With PET-MAD-S 1.6+D3(BJ) (machine-learned potential), we obtain for trigonal AlIn2Sb3 (P3m1) (remark: without LO-TO splitting) a highest optical phonon frequency at Γ of 315 cm^-1.

Calculations on cubic BaF2 (Fm-3m) with optB86b-vdW (remark: without LO-TO splitting) yield a highest optical phonon frequency at Γ of 243 cm^-1. When BaF2 (Fm-3m) is measured, the highest zone-centre phonon is 240.9 cm⁻¹ (fluorite, single crystal, 300 K, Raman spectroscopy).